HSE06 run on 2H delafossite CuCrO₂, temperature: 300 (remark: without scattering by spins) finished: lattice thermal conductivity in its best direction at 300 K by the Boltzmann equation in HSE06 = 92.93 W/(m K), mean lattice thermal conductivity with one isotope of each element at 300 K by the Boltzmann equation in HSE06 = 80.27 W/(m K), lattice thermal conductivity along a at 300 K by the Boltzmann equation in HSE06 = 70.90 W/(m K), lattice thermal conductivity along b at 300 K by the Boltzmann equation in HSE06 = 70.90 W/(m K), lattice thermal conductivity along c at 300 K by the Boltzmann equation in HSE06 = 92.93 W/(m K) [measured: CuCrO2 (R-3m): thermal conductivity 5.5 W/(m K) (polycrystal, 300 K)]
HSE06 run on AgAl₅Se₈ (#111) finished: lattice thermal conductivity in its best direction at 300 K by the Boltzmann equation in HSE06 = 3.69 W/(m K)
HSE06 run on GaCrF₆ (#148), temperature: 300 (remark: without scattering by spins) finished: lattice thermal conductivity in its best direction at 300 K by the Boltzmann equation in HSE06 = 11.21 W/(m K), mean lattice thermal conductivity with one isotope of each element at 300 K by the Boltzmann equation in HSE06 = 8.83 W/(m K), lattice thermal conductivity along a at 300 K by the Boltzmann equation in HSE06 = 7.62 W/(m K), lattice thermal conductivity along b at 300 K by the Boltzmann equation in HSE06 = 7.62 W/(m K), lattice thermal conductivity along c at 300 K by the Boltzmann equation in HSE06 = 11.21 W/(m K)
HSE06 run on Pr₂Pt₂O₇ pyrochlore, temperature: 300 finished: lattice thermal conductivity in its best direction at 300 K by the Boltzmann equation in HSE06 = 13.81 W/(m K), mean lattice thermal conductivity with one isotope of each element at 300 K by the Boltzmann equation in HSE06 = 13.83 W/(m K), share of the heat-carrying phonons' scattering that is by four-phonon collisions at 300 K by the Boltzmann equation in HSE06 = 6.0 %, free path beyond which half of the heat is carried at 300 K by the Boltzmann equation in HSE06 = 135.3 nm, lattice thermal conductivity along a at 300 K by the Boltzmann equation in HSE06 = 13.81 W/(m K), lattice thermal conductivity along b at 300 K by the Boltzmann equation in HSE06 = 13.81 W/(m K)
HSE06 run on AgGaGe₂AsP₃ (#1), temperature: 300, grain: 50 finished: lattice thermal conductivity in its best direction at 300 K by the Boltzmann equation in HSE06 = 16.47 W/(m K), mean lattice thermal conductivity with one isotope of each element at 300 K by the Boltzmann equation in HSE06 = 15.23 W/(m K), share of the heat-carrying phonons' scattering that is by four-phonon collisions at 300 K by the Boltzmann equation in HSE06 = 8.9 %, free path beyond which half of the heat is carried at 300 K by the Boltzmann equation in HSE06 = 306.5 nm, lattice thermal conductivity along a at 300 K by the Boltzmann equation in HSE06 = 15.18 W/(m K), lattice thermal conductivity along b at 300 K by the Boltzmann equation in HSE06 = 16.30 W/(m K)
HSE06 run on La₂ZrO₅ (#62), temperature: 300 finished: lattice thermal conductivity in its best direction at 300 K by the Boltzmann equation in HSE06 = 7.10 W/(m K), mean lattice thermal conductivity with one isotope of each element at 300 K by the Boltzmann equation in HSE06 = 4.75 W/(m K), share of the heat-carrying phonons' scattering that is by four-phonon collisions at 300 K by the Boltzmann equation in HSE06 = 3.7 %, free path beyond which half of the heat is carried at 300 K by the Boltzmann equation in HSE06 = 59.8 nm, lattice thermal conductivity along a at 300 K by the Boltzmann equation in HSE06 = 3.46 W/(m K), lattice thermal conductivity along b at 300 K by the Boltzmann equation in HSE06 = 7.10 W/(m K)
HSE06 run on BaTiN₂ (#129) finished: lattice thermal conductivity in its best direction at 300 K by the Boltzmann equation in HSE06 = 10.64 W/(m K)